Calculated properties

r2SCAN+rVV10 run on IrTm₅Sb₂ [Pbam, orthorhombic] (remark: 4f moments left out) finished: net magnetization = 0.00 μB/atom
r2SCAN meta-GGA run on SrRuSi2, (010) film, about 8 Å thick (on the ordered crystal's own axes) finished: density of states within about 0.2 eV of the Fermi energy = 0.590 states/eV per atom
r2SCAN meta-GGA run on Ga₃Ta [P6/mmm, hexagonal] finished: heat of formation = -0.10 eV atom⁻¹
r2SCAN meta-GGA run on La₄SbP₂Te [P2/m, monoclinic] finished: mean distance d_avg of the 6 nearest atoms from the Te site = 3.272 Å
r2SCAN meta-GGA run on KTaV2O8 [Pnma] finished: rigidity modulus = 18.3 GPa, Young's modulus = 44.8 GPa, Poisson's ratio = 0.22, mass density = 4.10 g/cc, bulk modulus −V(∂P/∂V) = 20.9 GPa, universal anisotropic index = 4.6
r2SCAN meta-GGA run on SrBaAsI [R3m, rhombohedral], +0.8% biaxial strain in the (11-20) plane finished: lowest q = 0 optical phonon frequency ν_opt (minus sign if imaginary) = 51.79 1/cm
r2SCAN+U run on TiCr₂FeO₆ [P1, triclinic] finished: rigidity modulus = 86.2 GPa, Young's modulus = 228 GPa, Poisson's ratio = 0.32, mass density = 4.98 g/cc, bulk modulus −V(∂P/∂V) = 212 GPa, universal anisotropic index = 0.19
HSE06 hybrid DFT run on ordered TiPtSn₀.₅Si₀.₅ [Pm, monoclinic], V_Ti, site 1b at 0.63 0.5 0.88 finished: charge-state transition level (−/2−) referenced to the VBM = 0.48 eV, charge-state transition level (−/2−) under the CBM = 0.96 eV, charge-state transition level (2−/3−) referenced to the VBM = 0.62 eV, charge-state transition level (2−/3−) under the CBM = 0.82 eV, charge-state transition level (3−/4−) referenced to the VBM = 0.70 eV, charge-state transition level (3−/4−) under the CBM = 0.74 eV
r2SCAN+rVV10 run on P63mc InN(11-20) on Pm-3m RbMnF3(100) finished: interface separation energy = 1.63 J/m^2, shortest interfacial contact distance = 2.05 Å, interface dipole = 0.74 eV
r2SCAN meta-GGA run on Mo2C [Pbcn] finished: ħω_p = 4.7 eV, rms Fermi velocity √⟨v_F²⟩ = 0.44 ×10⁶ m/s, total density of states at EF (spin up + spin down) = 0.54 per eV per atom, electron–phonon mass-enhancement parameter λ = 0.69, transport e-ph coupling strength (λtr) = 0.70, phonon energy at 50% of the integrated transport EPC strength λtr = 21 meV [observed: electron–phonon coupling constant = 0.51 (polycrystal, by McMillan's formula, inverted McMillan formula)]
HSE06 hybrid DFT run on AlLuSi(100) slab [Cmcm, orthorhombic], 7.9 Å film finished: workfunction = 3.76 eV
r2SCAN meta-GGA run on Zr5Ru6Ga [Immm] finished: ωp = 3.64 eV, Fermi-surface rms average of vF = 6.36 ×10⁵ m/s, electrical resistivity times electron MFP = 24.7 ×10⁻¹⁶ Ω m², lowest free-carrier plasma energy = 3.39 eV, Drude plasma energy (maximum over directions) = 3.90 eV, ρ × λ (best axis) = 21.5 ×10⁻¹⁶ Ω m²
r2SCAN with HSE06 band edges run on interface between largely disordered Zr₃Ni and ZrO₂, with 4.5 O/nm² at the interface (remark: a learned potential made the glass; doubtful) finished: Schottky barrier height for holes = 4.362 eV
GFN1-xTB (tight binding) run on B3 beryllium selenide, +2.4% biaxial strain in the (111) plane (remark: without LO-TO splitting) finished: highest Γ-point phonon frequency = 542 1/cm [observed: BeSe (F-43m): highest zone-centre phonon = 501 cm⁻¹ (film, Raman scattering)]
HSE06 hybrid DFT run on wurtzite gallium nitride [P6₃mc, hexagonal], nearest-neighbor F_N–V_Ga pair finished: binding energy Eb for (F_N-V_Ga)•• formed from F_N•• + V_Ga× (isolated defects minus complex) = 1.86 eV, binding energy Eb for (F_N-V_Ga)• formed from F_N•• + V_Ga′ (isolated defects minus complex) = 2.80 eV, binding energy Eb for (F_N-V_Ga)× formed from F_N•• + V_Ga′′ (isolated defects minus complex) = 3.54 eV, binding energy Eb for (F_N-V_Ga)′ formed from F_N•• + V_Ga′′′ (isolated defects minus complex) = 4.23 eV
r2SCAN + SOC run on BeY₂O₄ [Pnma, orthorhombic], electron transport finished: thermoelectric power (TEP) at 600 K with doping of 1e+18 per cubic centimetre = -508 μV K⁻¹, thermoelectric power (TEP) at 600 K with doping of 1e+19 per cubic centimetre = -312 μV K⁻¹, thermoelectric power (TEP) at 600 K with doping of 1e+20 per cubic centimetre = -136 μV K⁻¹
r2SCAN+rVV10 shifted to the HSE06 gap run on C₁₂H₁₂N₁₀O₁₀S₂Zn [P-1, triclinic] finished: absorption threshold for vertical transitions at α = 1 μm⁻¹ = 5.11 eV, calculated absorption onset energy minus bandgap = 0.12 eV, absorption threshold for vertical transitions at α = 10 μm⁻¹ = 5.57 eV, direct optical absorption coefficient α at λ = 589 nm = 0.00 per μm, ideal PCE at 0.5 μm absorber thickness (direct transitions only) = 0.0 %
r2SCAN meta-GGA run on CsSb(PO4)2 [P-3], at 300 K finished: median speed of heat-carrying phonons along the highest-κ direction = 1.8 km/s, median relaxation time of heat-carrying phonons along the highest-κ direction = 4.2 ps
r2SCAN meta-GGA run on Mg2Pt3Ge [R-3m] finished: shortest Pt–Ge bond length = 2.49 Å, shortest Mg–Pt bond length = 2.87 Å
r2SCAN meta-GGA run on Al₃Pt₂Ca [C2/m, monoclinic] finished: 5d orbital population per Pt atom (occupied states) = 9.1, mean energy of the filled platinum 5d states measured from the Fermi level = -3.99 eV, 3p orbital population per Al atom (occupied states) = 2.3, mean energy of the filled aluminum 3p states measured from the Fermi level = -3.66 eV
r2SCAN meta-GGA run on K(IF5)2(HF2) [I4/mcm] finished: mean Bader effective charge QB of K = 0.93 e, mean Bader effective charge QB of H = 0.74 e, mean Bader effective charge QB of I = 3.22 e, mean Bader effective charge QB of F = -0.68 e
DD-RSH-CAM run on tetragonal germania, C_O (remark: further charges may be stable) finished: zero-phonon line for hole capture in charge state -1 = 3.14 eV, Franck-Condon shift dFC for capture of a hole by a center of charge -1 = 0.96 eV, mean phonon energy ħω for hole capture at q = -1 = 78 meV, lower bound on the electron–phonon coupling strength (Huang–Rhys S) for hole capture at defect charge -1 = 12.3, classical hole capture barrier (q = -1) = 1.25 eV, luminescence peak if a centre of charge -1 captures a hole radiatively = 2.18 eV
r2SCAN meta-GGA run on Ga₂Nb₃C [P4₁32, cubic] finished: Im ε_inter at ħω = 0.5 eV = 74, Im ε_inter at ħω = 0.75 eV = 38, Im ε_inter at ħω = 1 eV = 29, Im ε_inter at ħω = 1.25 eV = 33, Im ε_inter at ħω = 1.5 eV = 33, Im ε_inter at ħω = 2 eV = 26
r2SCAN+rVV10 run on C₈H₁₀N₂O₇S [P-1, triclinic] finished: energy above the hull (EAH) = 144 meV/atom, cohesive energy = 4.82 eV atom⁻¹, mass density = 1.72 g/cc
r2SCAN+SOC run on Zr2AlSi2 [C2/c], (010) surface, 10.4 Å film finished: density of states within about 0.2 eV of the Fermi energy = 0.422 states/eV per atom
r2SCAN+rVV10 run on HfHg₃Se₂Cl₆ [P2₁/c, monoclinic] finished: effective mass of electrons in the layer plane = 0.86 m₀, electron DOS effective mass = 1.5 m₀, effective density of states in the conduction band at 300 K = 4.5e+19 cm⁻³, energy difference between the first and second conduction bands = 0.00 eV, effective mass of a hole (m*h) = 2.6 m₀, in-plane hole mass = 5.3 m₀
r2SCAN+rVV10 run on CuTl₂Cl₂F₂ [Cmce, orthorhombic] finished: shortest Cu–F bond length = 1.89 Å, shortest Cu–Cl bond length = 2.31 Å, shortest Tl–F bond length = 2.92 Å
r2SCAN meta-GGA run on ZnPd₂Mg₆ [P-3m1, trigonal] finished: ωp = 6.30 eV, Fermi-surface rms average of vF = 10.0 ×10⁵ m/s, electrical resistivity times electron MFP = 12.9 ×10⁻¹⁶ Ω m², lowest free-carrier plasma energy = 5.24 eV, Drude plasma energy (maximum over directions) = 6.76 eV, ρ × λ (best axis) = 11.4 ×10⁻¹⁶ Ω m²
r2SCAN meta-GGA run on NbScH₄ [P4/mmm, tetragonal] finished: CIE 1976 lightness = 73, a* = 0.00, b* = 2, CIELAB chroma C* = 2
WC run on PtCo₂Ti [P4/mmm, tetragonal], -2.25% biaxial strain in the (001) plane, other dimensions held finished: density of states within about 0.2 eV of the Fermi energy = 0.921 states/eV per atom, average Fermi velocity = 2.436 10⁵ m/s, spin polarization around the Fermi energy = -54.19 %, max. atomic spin moment ms = 1.029 μB
r2SCAN meta-GGA run on ordered Mg₀.₂₅Zn₀.₇₅WO₄ [P2, monoclinic] finished: mh* at 11° from [10−1] = 2.1 m₀, hole effective mass along the b axis = 4.1 m₀, mh* at 12° from [101] = 5.5 m₀
r2SCAN meta-GGA run on Ba₂HgSbBi [Cmc2₁, orthorhombic], +1.5% biaxial strain in the (001) plane finished: E_strained − E_unstrained = 2.638 meV/atom, average in-plane stress (σxx + σyy)/2 (tensile > 0) = 0.754 GPa